Computed values

Q: What does SevenNet-0 (machine-learned potential) give for Zn3Se2Te (Imm2) (remark: without LO-TO splitting)?
A: The highest Γ-point phonon frequency is 187 cm^-1.

Task: estimate the PET-OMAD-S (machine-learned potential) result for RuGe2 (C2/m, monoclinic) (under 10 GPa) (remark: without LO-TO splitting).
Answer: highest Γ-point phonon frequency 365 cm^-1

Task: estimate the HSEsol result for Mg2Sc6O (Fm-3m, cubic) (remark: without LO-TO splitting).
Answer: highest Γ-point phonon frequency 374 cm^-1

Task: estimate the HSE06+D3 result for CO2 (Pbcn, orthorhombic) (under 2 GPa) (remark: without LO-TO splitting).
Answer: highest Γ-point phonon frequency 2472 cm^-1
Measurements on CO2 (alpha-CO2 (cubic), Pa-3) find a highest zone-centre phonon of 2344 cm⁻¹ (film, 65 K, infrared transmission spectroscopy).

Q: What does PBEsol give for BaAu2Zn2 (I4/mmm) (remark: without LO-TO splitting)?
A: The highest Γ-point phonon frequency is 155 cm^-1.

Task: estimate the r2SCAN result for AgCuPS4 (I-4) (-4.5% biaxial strain in the (001) plane, other dimensions held) (remark: without LO-TO splitting).
Answer: highest Γ-point phonon frequency 554 cm^-1

Task: estimate the PBEsol result for ZnBr3 (C2, monoclinic) (using the HgBr3 cell parameters) (remark: without LO-TO splitting).
Answer: highest Γ-point phonon frequency 219 cm^-1

Q: What does r2SCAN give for Ta2Pt3S8 (Pbam) (remark: without LO-TO splitting)?
A: The highest Γ-point phonon frequency is 408 cm^-1.

Task: estimate the r2SCAN result for Bi2MoO6 (Pca21) (remark: without LO-TO splitting).
Answer: highest Γ-point phonon frequency 947 cm^-1
When it is measured, the highest zone-centre phonon is 853 cm⁻¹ (gamma, powder, Raman).

Task: estimate the HSE06 result for TaCo2Al (Fm-3m, cubic) ((001) in-plane biaxial strain of -0.75%) (remark: without LO-TO splitting).
Answer: highest Γ-point phonon frequency 325 cm^-1

Q: What does r2SCAN+rVV10 give for CuAuAl2Te4 (I-4, tetragonal) (remark: without LO-TO splitting)?
A: The highest Γ-point phonon frequency is 325 cm^-1.

Q: What does SevenNet-l3i5 (machine-learned potential) give for Cu6ZnO8 (Fm-3m) (remark: without LO-TO splitting)?
A: The highest Γ-point phonon frequency is 544 cm^-1.

Task: estimate the r2SCAN+rVV10 result for AgOF2 (C2) (remark: without LO-TO splitting).
Answer: highest Γ-point phonon frequency 1590 cm^-1

Task: estimate the r2SCAN+U result for RbFeMo2O8 (P-3m1, trigonal) (remark: has imaginary modes; without LO-TO splitting).
Answer: highest Γ-point phonon frequency 984 cm^-1

Q: What does r2SCAN give for Ag2GaS3 (Cc, monoclinic) (remark: without LO-TO splitting)?
A: The highest Γ-point phonon frequency is 347 cm^-1.

Task: estimate the PBEsol result for BaLaPt2Bi2 (P-3m1, trigonal) (using the BaLaNi2Bi2 cell parameters) (remark: without LO-TO splitting).
Answer: highest Γ-point phonon frequency 173 cm^-1

Q: What does BEEF-vdW give for KSnH (Ama2, orthorhombic) (remark: without LO-TO splitting)?
A: The highest Γ-point phonon frequency is 1409 cm^-1.

Task: estimate the PET-OMAD-S (machine-learned potential) result for In6N4PAs (P3m1, trigonal) (remark: without LO-TO splitting).
Answer: highest Γ-point phonon frequency 535 cm^-1

Task: estimate the PBEsol result for K2PtS2 (Immm, orthorhombic) (+3% biaxial strain parallel to (010), zero out-of-plane strain) (remark: without LO-TO splitting).
Answer: highest Γ-point phonon frequency 339 cm^-1

Q: What does LDA give for BCl (P42/nmc, tetragonal) (under 1.5 GPa) (remark: without LO-TO splitting)?
A: The highest Γ-point phonon frequency is 1410 cm^-1.
In the lab, BCl (P42/nmc) at ambient pressure shows a highest zone-centre phonon of 1302 cm⁻¹ (Raman and infrared spectroscopy).

Task: estimate the LDA result for AuLi4 (I4/m, tetragonal) (remark: without LO-TO splitting).
Answer: highest Γ-point phonon frequency 461 cm^-1

Q: What does r2SCAN give for Ti5Ga3 (P63/mcm, hexagonal) (remark: without LO-TO splitting)?
A: The highest Γ-point phonon frequency is 319 cm^-1.

Q: What does PBEsol give for Cd4Zn4S7Se (P3m1) (remark: without LO-TO splitting)?
A: The highest Γ-point phonon frequency is 336 cm^-1.

Task: estimate the r2SCAN result for Ca2WO5 (C2, monoclinic) (remark: without LO-TO splitting).
Answer: highest Γ-point phonon frequency 835 cm^-1